Calculated properties

CdIn4As4S(01-120) surface [R3m, rhombohedral], top layer CdIn4As4S, then CdIn4As4S, from the bulk band edges / HSE06 / valence band maximum below the vacuum level: 5.25 eV
α-CsCl [Pm-3m] / PET-OMat, harmonic, on a structure that the potential relaxed and DFT didn't / transverse optical phonon frequency at the Γ point: 74.2 cm⁻¹; vs observed: zone-centre TO phonon = 99.3 cm⁻¹
TlFe3Te3 (thallium iron telluride) [P21/m, monoclinic] / r²SCAN / volume: 24.3 Å^3/atom; vs observed: TlFe3Te3 (P63/m): volume = 22.84 Å³/atom (diffraction)
SrAuNiBiSb [P4/nmm, tetragonal] / LDA (VWN) / density of states within about 0.2 eV of the Fermi energy: 0.386 states/eV per atom
Nb5Ga3 [I4/mcm] / r²SCAN / density of states within about 0.4 eV of the Fermi energy: 0.625 states/eV per atom
CaTe3O8 [C2/c], Ca vacancy, in the growth that favours it most / r2SCAN with HSE06 band edges (remark: further charges may be stable) / formation energy (charge +2, Fermi level at VBM): 2.41 eV / formation energy (charge 0, Fermi level at VBM): 4.55 eV / formation energy (charge -2, Fermi level at VBM): 5.76 eV
tetragonal H4NBr, under uniaxial strain of -0.75% in the [100] direction / PBEsol+D3 / volume: 9.8 Å^3/atom; vs observed: unstrained H4NBr (P4/nmm): volume = 11.70 Å³/atom (diffraction)
Sr3TiFe2O9 [P4/mmm], -0.8% uniaxial strain along [110] / GGA-PBEsol / density of states within about 0.4 eV of the Fermi energy: 0.201 states/eV per atom / DOS spin polarization near E_F: -31.92 % / maximum local spin moment: 2.666 Bohr magnetons / total energy per atom referenced to zero strain: 0.677 meV per atom / uniaxial stress (+ tensile, − compressive): -2.204 GPa
Ag2Cu(NO3)4 [P-1, triclinic] / r²SCAN / saturation magnetic polarisation J_s: 0.049 T
Sr2SnI6 (strontium tin iodide) [R-3m, rhombohedral] / r2SCAN+D3(BJ) / calculated band-gap energy: 2.10 eV
ordered CdTe0.2Se0.8(10-10) surface [P3m1, trigonal], top layer Cd5Se5, then Cd5Te2Se3, from the bulk band edges / r2SCAN+rVV10 / valence band maximum below the vacuum level: 5.37 eV
α-quartz SiO2 [P3221], B on Si's site next to Mg on Si's site / PBE0 / E_b (isolated defects minus complex) for (B(Si)–Mg(Si))²⁻ formed from B(Si)⁻ + Mg(Si)⁻: 0.33 eV
Zr5Si3 on a CdS (10-10) substrate / r²SCAN / interface energy per unit area: -0.396 J m-2
SrAsH [R3m], -0.75% biaxial strain in the (0001) plane / r²SCAN / electron effective mass: 0.37 m₀
Na3Pb2TcO6 [C2/m] / HSE06 / calculated band-gap energy: 0.00 eV
Ba2Ga2SiO7 [P21, monoclinic] / r²SCAN / average net Bader charge per Ba atom: 1.63 e / average net Bader charge per Ga atom: 1.92 e / average net Bader charge per Si atom: 3.30 e / average net Bader charge per O atom: -1.49 e
Pb2HgO2I2 [C2/m, monoclinic] / r2SCAN+rVV10 / maximum phonon frequency: 547 cm⁻¹ / highest LO phonon frequency at Γ: 540 cm⁻¹ / average phonon frequency: 153 cm⁻¹ / Debye characteristic temperature from the first moment of the phonon spectrum: 294 K / largest gap in the phonon spectrum: 82 cm⁻¹ / zero-point energy: 28.5 meV per atom
4H-SnSe2, T/K = 600 / r2SCAN+rVV10 / cubic anharmonic force as a percentage of the harmonic force at classical thermal displacements: 24 / 100 × τ_4ph⁻¹/τ_total⁻¹ for heat-carrying modes: 9 / coherences' conductivity κ_C as a percentage of total lattice thermal conductivity: 3
Mn2Pt2Ni7 intermetallic [C2/m, monoclinic] / PET-OMat-S (machine-learned potential) / lowest optical phonon frequency at Γ (imaginary shown as negative): 83.01 cm⁻¹
Ti3Se [I-4] / r²SCAN / Ti 3d contribution to N(E_F) in states per eV per Ti atom: 0.91 / Se 4p contribution to N(E_F) in states per eV per Se atom: 0.051
KAgHgSe2 (potassium silver mercury selenide) [C2/m, monoclinic] / r2SCAN+rVV10 shifted to the HSE06 gap / calculated onset energy in excess of the band gap E_g: 0.01 eV / photon energy hν at the 10 per micron onset of direct absorption: 2.75 eV / α_direct at λ = 589 nm: 5.9 per μm / ideal solar cell efficiency for a 0.5 μm thick absorber with direct absorption only: 29.5 %
La2Ag2Sn intermetallic [Immm, orthorhombic] / r²SCAN / unscreened free-carrier plasma energy ħω_p: 3.19 eV / lowest bare plasma energy over all polarisations: 2.74 eV / lowest plasmon energy: 11.02 eV / Q_LSP (−ε′/ε″) at 633 nm: 0.14 / solar absorptance of an opaque sample: 44 % / T_vis of a 10 nm film: 29 %
Mg3FeO4 (magnesium iron oxide) [C2/m, monoclinic], double counting: following, bands: pbesol, kelvin: 600 / PBEsol+DMFT at 600 K with no U on the anions / smaller of the magnetic-ion shares of the valence and conduction band edge states in DMFT, taken as 0 when no gap exists or a wide band sets it: 0.00 %
Fe3Sn [I4/mmm] / r²SCAN / interband contribution to ε_2 at 0.5 eV: 32 / interband contribution to ε_2 at 0.75 eV: 24 / interband contribution to ε_2 at 1 eV: 16 / interband contribution to ε_2 at 1.25 eV: 22 / interband contribution to ε_2 at 1.5 eV: 17 / interband contribution to ε_2 at 2 eV: 12
Nb4SiC3 [P63/mmc, hexagonal] / r²SCAN / bulk elastic modulus: 253 GPa
film of YN (100) [Fm-3m] on LaAlO3 (01-12) [R-3c] / r2SCAN+rVV10 / shortest interatomic distance across the interface: 2.25 angstrom
TlLaI (thallium lanthanum iodide) [R-3m, rhombohedral] / r2SCAN+rVV10 shifted to the HSE06 gap / ordinary-ray index of refraction at a wavelength of 589 nm: 3.93 / refractive index n_c at 589 nm: 3.60
Sc5HfAl4 intermetallic [P4/mmm, tetragonal] / r²SCAN / volume: 20.0 Å^3/atom
ordered Cu2Hg0.6Zn0.4SnS4 [C2, monoclinic], As(i) / r2SCAN, against HSE06's band edges / donor CTL below the CB minimum: 0.19 eV / acceptor level above the VBM: 0.85 eV / deepest defect level measured from the nearest band edge: 0.19 eV
Ra2LaTaO6 (radium lanthanum tantalum oxide) [C2/m, monoclinic] / r²SCAN / closest Ta–O contact distance: 2.00 angstrom / closest La–O contact distance: 2.39 angstrom / closest Ra–O contact distance: 2.87 angstrom
MgAlSb (magnesium aluminum antimonide) [P3m1, trigonal] / r2SCAN+rVV10 / enthalpy of formation: -0.27 eV/atom
K2PbCr2O8 (potassium lead chromium oxide) [R-3m, rhombohedral], conduction electrons / HSE06+SOC / maximum PF/τ at 300 K: 8.2 ×10¹⁰ W/(m K² s) / maximum PF/τ at 600 K: 15 ×10¹⁰ W/(m K² s) / maximum PF/τ at 900 K: 22 ×10¹⁰ W/(m K² s)